| formula | space group | case | method | result | experiment |
|---|---|---|---|---|---|
| YSc2HfAs4 | P2/m | - | r2SCAN | 450 nm reflectance 41 %; 550 nm reflectance 40 %; 633 nm reflectance 37 %; 650 nm reflectance 36 % | - |
| ordered Rb₂Se₀.₅S₀.₅ | R3̄m, #166 | - | r2SCAN+rVV10 | principal component of the electric field gradient at the selenium site 1.09 ×10²¹ V/m²; EFG asymmetry (Se) 0.00; principal component of the electric field gradient at the sulfur site -0.52 ×10²¹ V/m²; EFG asymmetry (S) 0.00; S NQCC (absolute value) 0.871 MHz; position of the highest-frequency peak in the sulfur NQR spectrum 0.435 MHz | - |
| ZnCdSeS | P3m1, #156 | valence-band holes | HSE06 with spin–orbit coupling | maximum S²σ/τ at 300 K 4.3 ×10¹⁰ W/(m K² s); maximum S²σ/τ at 600 K 16 ×10¹⁰ W/(m K² s); maximum S²σ/τ at 900 K 31 ×10¹⁰ W/(m K² s) | - |
| AgGaₓRh₁₋ₓO₂ (x = 0.733) | R3̄m, #166 | disordered solid solution | r2SCAN | cell volume per atom 12.2 Å3/atom | - |
| Al₂Pt₂La | P4/nmm, #129 | - | PBEsol | a 4.316 Å; lattice constant c 10.25 Å; density ρ 10.14 g cm⁻³; ⟨dNN⟩ 2.662 Å | - |
| PbZrBaO₅ | C2/c, #15 | +1% isotropic strain within the (100) plane | PBEsol | hole eff. mass (directional harmonic avg.) 1.129 mₑ; strain energy Es 1.658 meV/atom; mean in-plane stress (negative in compression) 1.897 GPa | - |
| BaSrCuTe3 | Cmcm | - | r2SCAN+rVV10 | cell volume per atom 33.2 Å3/atom | - |
| SnHfCuS₃ | Pmma, #51 | - | r2SCAN+rVV10 | DOS(EF) (with SOC) 0.21 per eV per atom | - |
| Ag₂EuSrTe₂F₂ | P4mm, #99 | - | r2SCAN | energy separation to the next valence band of the same spin 0.00 eV; separation of the valence-band edges of the two spin channels 1.31 eV | - |
| copper aluminum oxide (CuAlO₂) | Pna2₁, #33 | - | r2SCAN+U | B0 136 GPa | CuAlO2 (R-3m): bulk modulus 200 GPa (high-pressure X-ray diffraction) |
| AgTeF6 | Fm-3m | +0.8% biaxial strain in the (111) plane | r2SCAN | frequency of the lowest Γ-point optical mode (negative values denote imaginary frequencies) 29.06 cm-1 | - |
| TlAc2CoO6 | P4mm | - | r2SCAN+U | cell volume per atom 15.4 Å3/atom | - |
| NbSc₁₂C₇ | R3̄, #148 | - | r2SCAN | principal component of the electric field gradient at the niobium site -1.89 ×10²¹ V/m²; EFG asymmetry (Nb) 0.00; Nb NQCC (absolute value) 14.6 MHz; position of the highest-frequency peak in the niobium NQR spectrum 2.44 MHz | - |
| InMnNa₂Se₄ | P2/m, #10 | - | r2SCAN | density of states at the Fermi level 0.22 per eV per atom | - |
| IrRu₅Zr₆ | Immm, #71 | - | r2SCAN | ⟨V_Bader⟩(Zr) 12.9 Å³; ⟨V_Bader⟩(Ru) 21.4 Å³; ⟨V_Bader⟩(Ir) 23.9 Å³ | - |
| Ni₂Si/GaAs(110) interface | - | - | r2SCAN | interfacial energy 1.48 J m-2 | - |